Computed values

## lithium hexafluorotitanate (P42/mnm)
r2SCAN0 results
remark: without LO-TO splitting
top zone-centre optical mode: 736 cm-1

## rhombohedral elemental sulfur, P = 1.5 GPa
HSE06+D3 results
remark: without LO-TO splitting
top zone-centre optical mode: 497 cm-1
experimental value: S (R-3) at ambient pressure: highest zone-centre phonon 471 cm⁻¹ (183 K, Raman)

## AsClTe (P63mc), uniaxial strain ∥ [1-100]: -1.2%
HSE06+D3 results
remark: without LO-TO splitting
top zone-centre optical mode: 271 cm-1

## Mo5Pt (Cmmm)
r²SCAN results
remark: without LO-TO splitting
top zone-centre optical mode: 237 cm-1

## Ag2Nb (Immm)
HISS results
remark: without LO-TO splitting
top zone-centre optical mode: 177 cm-1

## Au2Br3Cl (Pm), P = 8 GPa
DFT-LDA results
remark: without LO-TO splitting
top zone-centre optical mode: 269 cm-1

## BeH4O4Sr (I41/acd)
r²SCAN results
remark: has imaginary modes; without LO-TO splitting
top zone-centre optical mode: 3838 cm-1

## CaCu2Pt3 (P6/mmm)
GGA-PBEsol results
remark: without LO-TO splitting
top zone-centre optical mode: 278 cm-1

## Rh2CoAl4 (P4/mmm)
MACE-MPA-0 (machine-learned potential) results
remark: without LO-TO splitting
top zone-centre optical mode: 353 cm-1

## In3GaP4 (Amm2), +1.5% biaxial strain in the (001) plane
r²SCAN results
remark: without LO-TO splitting
top zone-centre optical mode: 340 cm-1

## SbTeZn2 (P-6m2)
MACE-MPA-0 (machine-learned potential) results
remark: without LO-TO splitting
top zone-centre optical mode: 123 cm-1

## In2Mg2S5 (P-3m1)
r2SCAN+rVV10 results
remark: without LO-TO splitting
top zone-centre optical mode: 416 cm-1

## Mn2RuSi (F-43m)
r²SCAN results
remark: doubtful: the run may have ended in a false, metastable or unconverged electronic or spin state; without LO-TO splitting
top zone-centre optical mode: 303 cm-1

## B2Ir5Mg2Zn (P4/mbm)
r²SCAN results
remark: without LO-TO splitting
top zone-centre optical mode: 581 cm-1

## Lu4S4SeTe (C2/m)
HSE results
remark: without LO-TO splitting
top zone-centre optical mode: 330 cm-1

## BCoFeO4 warwickite
r2SCAN+U results
remark: without LO-TO splitting
top zone-centre optical mode: 1385 cm-1

## O7OsPr3 (Cmcm)
r²SCAN results
remark: has imaginary modes; without LO-TO splitting
top zone-centre optical mode: 772 cm-1

## AlF6HgRb (P312)
GGA-PBEsol results
remark: without LO-TO splitting
top zone-centre optical mode: 545 cm-1

## TaCr2 (Fd-3m), +2% uniaxial strain along [111]
GGA-PBEsol results
remark: without LO-TO splitting
top zone-centre optical mode: 416 cm-1

## InMg5Zn (P4/mmm)
GGA-PBEsol results
remark: without LO-TO splitting
top zone-centre optical mode: 252 cm-1

## In3WO7 (P1)
r2SCAN+U results
remark: has imaginary modes; without LO-TO splitting
top zone-centre optical mode: 906 cm-1

## CSnSr (P4/nmm)
PET-OMAD-S (machine-learned potential) results
remark: without LO-TO splitting
top zone-centre optical mode: 638 cm-1

## CoO14S2Te2Y2 (P-1)
r2SCAN+U results
remark: without LO-TO splitting
top zone-centre optical mode: 1162 cm-1

## Li3TaSe3S (Cm)
r²SCAN results
remark: without LO-TO splitting
top zone-centre optical mode: 408 cm-1

## Bi10Mo3O24 (C2)
r²SCAN results
remark: without LO-TO splitting
top zone-centre optical mode: 906 cm-1

## Cu2HgS2Se2Sn (C2)
r²SCAN results
remark: without LO-TO splitting
top zone-centre optical mode: 322 cm-1

## zinc orthoarsenite (Pbam)
r²SCAN results
remark: without LO-TO splitting
top zone-centre optical mode: 801 cm-1

## KMnF3 (Pnma)
r2SCAN+U results
remark: without LO-TO splitting
top zone-centre optical mode: 500 cm-1

## Ge2Si4Ta2Ti (C222)
MACE-MPA-0 (machine-learned potential) results
remark: without LO-TO splitting
top zone-centre optical mode: 376 cm-1

## TaAs2 (P6422)
PET-OMat-S (machine-learned potential) results
remark: without LO-TO splitting
top zone-centre optical mode: 207 cm-1
experimental value: TaAs2 (monoclinic, C2/m): highest zone-centre phonon 286.3 cm⁻¹ (single crystal, 10 K, polarized Raman scattering)

## Cd5Ag (P4/mmm)
GGA-PBEsol results
remark: without LO-TO splitting
top zone-centre optical mode: 135 cm-1

## Ca2CuFeO3Se (P4/nmm)
r²SCAN results
remark: without LO-TO splitting
top zone-centre optical mode: 678 cm-1